1. Zn5SeS4 in I-4m2, No. 119, substitutional manganese impurity at the zinc site (Mn_Zn), on the 4e position, fractional coordinates 0, 0, 0.2: r2SCAN with HSE06 band edges (remark: further charges may be stable) no. of unpaired e⁻ (charge 0) 5
2. CuY3SiS7 in P6_3, No. 173, T = 300 K: DFT-r2SCAN lattice thermal conductivity (κl) along [100] 1.9 W m-1 K-1, lattice thermal conductivity along the b axis 1.9 W m-1 K-1, c-axis phonon thermal conductivity kph 2.6 W m-1 K-1
3. TcKCsF6 in P-31c, No. 163: DFT-r2SCAN n(F 2p) per atom summed over filled states 5.6, barycentre of the filled part of the F 2p band referenced to the valence band edge Ev -3.90 eV
4. Ni2NbP2 in P-3m1, No. 164: DFT-r2SCAN stiffness coefficient c11 301 GPa, stiffness coefficient c12 137 GPa, stiffness coefficient c13 146 GPa, stiffness coefficient c33 291 GPa, stiffness coefficient c44 67.3 GPa, stiffness coefficient c14 25.5 GPa
5. Cs2ZnZr2F12·6H2O in P2_1/c, No. 14: DFT-r2SCAN n(Cs 5p) per atom summed over filled states 6.0, barycentre of the filled part of the Cs 5p band referenced to the valence band edge Ev -4.83 eV, n(Zn 3d) per atom summed over filled states 10, barycentre of the filled part of the Zn 3d band referenced to the valence band edge Ev -2.93 eV, n(Zr 4d) per atom summed over filled states 1.5, barycentre of the filled part of the Zr 4d band referenced to the valence band edge Ev -3.49 eV
6. sillenite-type Bi12GeO20: rev-vdW-DF2 K0 59 GPa [lab value: bulk modulus = 63 GPa (powder, synchrotron X-ray diffraction under pressure)]
7. SnY2F8 in C2/m, No. 12: DFT-r2SCAN (remark: elastically unstable) stiffness coefficient c44 11.4 GPa, stiffness coefficient c55 35.2 GPa, stiffness coefficient c66 3.0 GPa, stiffness coefficient c15 -1.8 GPa, stiffness coefficient c25 -5.2 GPa, stiffness coefficient c35 -13.5 GPa
8. Al4GaAgS8 in P-42m, No. 111, T = 300 K: DFT-r2SCAN phonon frequency below which 50% of the heat is carried for a grain size of 100 nm 106 cm^-1, phonon frequency below which 90% of the heat is carried for a grain size of 100 nm 310 cm^-1
9. La2Be2O5 in C2/c, No. 15, substitutional selenium impurity at the oxygen site (Se_O) (site 3 of 4), 1/20 substitution: GW (G0W0 from r2SCAN) calculated largest gap near EF 6.212 eV, calculated energy gap between occupied and unoccupied states 6.212 eV
10. SnLiCo2 in Fm-3m, No. 225: DFT-HSE06 (remark: doubtful: a missing or small moment may come from starting with too little spin, or none) atomic volume 13 Å^3/atom
11. Y6Ge2C in P2_1/c, No. 14: DFT-r2SCAN average Bader volume of Y 21.8 Å3, average Bader volume of Ge 38.2 Å3, average Bader volume of C 20.9 Å3
12. MoGaO4F in P4/nmm, No. 129, holes: HSE06 + SOC maximum PF/τ at 300 K 7.4 ×10¹⁰ W/(m K² s), maximum PF/τ at 600 K 22 ×10¹⁰ W/(m K² s), maximum PF/τ at 900 K 30 ×10¹⁰ W/(m K² s)
13. Zn2Au6Pd in C2/m, No. 12: DFT-r2SCAN volume-normalised absorption cross-section of a small spherical particle in water over 400–700 nm 26 μm²/μm³, volume-normalised absorption cross-section of a small spherical particle in water over 700–1350 nm 2.5 μm²/μm³
14. GaZnAsS in R3m, No. 160, gallium vacancy (V_Ga): r2SCAN with HSE06 band edges (remark: further charges may be stable) no. of unpaired e⁻ (charge +1) 0.00, no. of unpaired e⁻ (charge -1) 0.00, no. of unpaired e⁻ (charge -2) 1, no. of unpaired e⁻ (charge -3) 0.00
15. Rb3PbMg2Cl9 in P-3m1: r2SCAN+rVV10 shortest Mg–Cl distance 2.47 Å, shortest Pb–Cl distance 2.80 Å, shortest Rb–Cl distance 3.59 Å
16. AuCu4Si in Imma, No. 74: DFT-r2SCAN shortest Cu–Si distance 2.43 Å, shortest Cu–Au distance 2.65 Å
17. (010)-oriented ErCsSiS4 surface in P2_12_12_1, No. 19, half a plane of S termination above S, from the bulk band edges: DFT-HSE06 (remark: 4f levels left out) CBM depth below vacuum 2.6 eV
18. RhBiS in P2_13, No. 198: HSE06 + SOC σ/τ at zero doping and T = 600 K 0.014 ×10¹⁸ per Ω m s, σ/τ at zero doping and T = 900 K 0.27 ×10¹⁸ per Ω m s
19. CaTiSiO5 in C2/c, Al on Ti's site: r2SCAN with HSE06 band edges emission linewidth at 300 K for electron capture by the 0 charge state 0.84 eV
20. In2RhZr in Cmcm, No. 63: DFT-r2SCAN EFG Vzz (In) -10.4 ×10²¹ V/m², EFG asymmetry (In) 0.07, magnitude of CQ(In) 195 MHz, highest ν_NQR(In) 32.5 MHz
21. AlB2-type manganese diboride: DFT-r2SCAN root-mean-square displacement of Mn along one axis at 0 K 0.039 Å, root-mean-square displacement of B along one axis at 0 K 0.053 Å
22. SnZnAsP in I2_12_12_1, No. 24, T = 300 K: DFT-r2SCAN phonon frequency below which 50% of the heat is carried for a grain size of 100 nm 61 cm^-1, phonon frequency below which 90% of the heat is carried for a grain size of 100 nm 119 cm^-1
23. GaZnAgTe3 in Cm, No. 8, electrons in the conduction band: r2SCAN + SOC (remark: The undoped crystal's own electrons and holes change the coefficient by 10 μV/K or more up to 10¹⁸ per cm³ at 600 K and up to 10¹⁹ at 900 K, and the second set's often at heavier doping and lower temperature too. Those values hang on the gap, and on giving electrons and holes the same relaxation time. r2SCAN usually makes a gap too narrow. HSE06 gives these bands a gap of 0.83 eV) Seebeck coefficient S at T = 900 K and doping concentration 1e+18 cm⁻³ -197 μV/K, Seebeck coefficient S at T = 900 K and doping concentration 1e+19 cm⁻³ -308 μV/K, Seebeck coefficient S at T = 900 K and doping concentration 1e+20 cm⁻³ -180 μV/K
24. (110)-oriented Bi7AgO8Cl8 surface in P4mm, No. 99: r2SCAN+rVV10 γ_surf 0.8 J/m2
25. GaRu5Nb2Si2 in P4/mbm, No. 127: DFT-r2SCAN resistivity–mean free path product along the worst axis 74.7 ×10⁻¹⁶ Ω m²
26. BiSn2In in P4/mmm, No. 123: r2SCAN+rVV10 stiffness coefficient c11 58.0 GPa, stiffness coefficient c12 41.0 GPa, stiffness coefficient c13 46.9 GPa, stiffness coefficient c33 73.1 GPa, stiffness coefficient c44 6.8 GPa, stiffness coefficient c66 27.5 GPa
27. VHfS2Se2 in P-3m1, No. 164, in the unit cell of HfTaS2Se2: DFT (LDA) average DOS within approximately ±0.2 eV of the Fermi level 0.379 states/eV per atom, spin polarization around the Fermi energy 15.34 %, largest local magnetic moment (spin contribution) 0.761 μ_B
28. KZnF3 (100)/Li3TaO4 (001): r2SCAN+rVV10 with HSE06 band edges VBM of KZnF3 relative to Li3TaO4 -1.02 eV, CBM of KZnF3 relative to Li3TaO4 -0.803 eV
29. PuAc2O6 in Pnnm, No. 58: DFT-r2SCAN E_f -3.3 eV/atom
30. SeO2 in P212121: r2SCAN+rVV10 conduction-band density-of-states effective mass 5.7 m_0, effective density of states in the conduction band at 300 K 3.4e+20 per cm³, energy separation to the next conduction band 0.00 eV, effective mass of holes 5.6 m_0, hole DOS mass mdh 14 m_0, effective valence band density of states (300 K) 1.4e+21 per cm³
31. InSiTe3 in P-31m, No. 162, ε_[1-100] = -2.4%, uniaxial: rVV10 lowest zone-center optical phonon frequency (negative if imaginary) 27.16 cm^-1
32. Mg2TaN3 in C2/m, W on Ta's site: r2SCAN with HSE06 band edges (remark: further charges may be stable) no. of unpaired e⁻ (charge +1) 0.00, no. of unpaired e⁻ (charge 0) 1